Scandium (Sc)
Atomic electron affinity: 17 kJ/mol

Titanium (Ti)
Atomic electron affinity: 7.3 kJ/mol

Vanadium (V)
Atomic electron affinity: 51 kJ/mol

Chromium (Cr)
Atomic electron affinity: 65 kJ/mol